Ga4SSe3 (space group No. 8); HSE06+D3(BJ) (remark: without LO-TO splitting); maximum zone-center phonon frequency (no LO-TO splitting) 339 cm-1; vs measured: Ga4SSe3 (alloy, P-6m2): highest zone-centre phonon 324.9 cm⁻¹ (300 K, Raman scattering)
Y3Te2Se (space group I4/mmm); r2SCAN+rVV10; minimum Y–Se interatomic distance 2.73 Å; minimum Y–Te interatomic distance 3.02 Å
Ag2ZnAuF6 (space group P-1); r2SCAN meta-GGA; atomic volume 13.7 A^3/atom
O8SeTe3 (space group No. 2); HSE06 hybrid DFT; high-frequency dielectric constant ε∞ 4.48; n 2.12; linear birefringence 0.115; sub-gap reflectivity R 0.128; high-frequency polarizability α∞ 22.4 Å³ per formula unit
Cd3Hg2S4Te (space group Imm2), +3% biaxial strain in the (100) plane; N12; atomic volume 27.8 A^3/atom
HfVO4 (space group C2/m); optB88-vdW; highest spin moment of any atom 0.939 Bohr magnetons
CeNa2S3 (space group No. 12); r2SCAN shifted to the HSE06 gap; refractive index in the long-wavelength limit 2.33; high-frequency dielectric constant ε∞ 5.45; real refractive index (589 nm) 2.62; double refraction at long wavelengths 0.172; refractive-index anisotropy at 589 nm 0.292; energy at which direct absorption first reaches 1 per micrometre 2.57 eV
Ca2O4SrZn (space group No. 63); r2SCAN shifted to the HSE06 gap; refractive index in the long-wavelength limit 1.85; high-frequency dielectric constant ε∞ 3.43; real refractive index (589 nm) 1.89; double refraction at long wavelengths 0.030; refractive-index anisotropy at 589 nm 0.032; Abbe value 37
Au2La3Rh (space group No. 12); r2SCAN meta-GGA; reflectivity for light of wavelength 450 nm 41 %; reflectivity for light of wavelength 550 nm 57 %; reflectivity for light of wavelength 633 nm 75 %; reflectivity for light of wavelength 650 nm 74 %
C2H8ClN (space group C2/m); r2SCAN+D4; atomic volume 9.3 A^3/atom
amorphous Ge25Si25Te50; r2SCAN+rVV10 (remark: a learned potential made the glass); ⟨Z*⟩ of Ge 1.58 e; ⟨Z*⟩ of Si 1.19 e; ⟨Z*⟩ of Te -1.39 e
CoGe4 (space group P3121); BEEF-vdW; N(E) within ~0.4 eV of EF 0.302 states/eV per atom
CaGa2N4Si (space group No. 121); r2SCAN meta-GGA; enthalpy of formation -0.93 eV/atom
DyLi3Sb2 (space group No. 164), native Li interstitial; r2SCAN with HSE06 band edges (remark: 4f levels left out); trap level Et − Ev (1+/0) 0.12 eV; trap depth Ec − Et (1+/0) 0.01 eV
Ag3Ca2Pd2 (space group No. 12); r2SCAN meta-GGA; ħω_p (intraband, unscreened) 4.57 eV; lowest bare plasma energy over all polarisations 4.16 eV; lowest plasmon frequency 8.27 eV; −ε′/ε″ (633 nm) 0.49; total solar absorptance of an opaque surface 38 %; visible transmittance T_vis at a film thickness of 10 nm 42 %
hexagonal Pd2Si(0001)/CsCl-type TbZn(111) stack, fit 2; r2SCAN+rVV10; work per unit area to separate the interface into two free surfaces 3.40 J/m²; shortest film–substrate distance 2.40 Å; contact potential 2.11 eV
CaCuIrO5 (space group No. 1); r2SCAN meta-GGA; enthalpy of formation -1.39 eV/atom
CSi (space group No. 156), (11-20) in-plane biaxial strain of -1.5%; Tersoff (force field) (remark: doubtful: the result may have an error that comes from the set-up or the analysis); frequency of the lowest Γ-point optical mode (negative values denote imaginary frequencies) 170.1 cm-1
AlNi3Sc3 (space group No. 63); r2SCAN meta-GGA; ρλ figure of merit along the worst transport axis 33.9 ×10⁻¹⁶ Ω m²
C18H20Ag2N4O6S2 (space group P-1); r2SCAN+rVV10; enthalpy of formation -0.23 eV/atom
AsHgP (space group No. 160), mobile electrons; HSE06 with spin–orbit coupling; absolute Seebeck coefficient S(T = 900 K) at doping level N = 1e+18 cm⁻³ -311 μV/K; absolute Seebeck coefficient S(T = 900 K) at doping level N = 1e+19 cm⁻³ -407 μV/K; absolute Seebeck coefficient S(T = 900 K) at doping level N = 1e+20 cm⁻³ -239 μV/K; absolute Seebeck coefficient S(T = 900 K) at doping level N = 1e+21 cm⁻³ -95 μV/K
Al2CoY (space group No. 63), cell parameters taken from YPdAl2; r2SCAN meta-GGA; N(E) within ~0.2 eV of EF 0.766 states/eV per atom
FeMg2O3 (space group No. 8); r2SCAN+U; average Bader charge of Mg 1.75 e; average Bader charge of Fe 1.40 e; average Bader charge of O -1.63 e
AgRuScY (space group No. 99); PET-OMat-S (machine-learned potential); frequency of the lowest Γ-point optical mode (negative values denote imaginary frequencies) 88.81 cm-1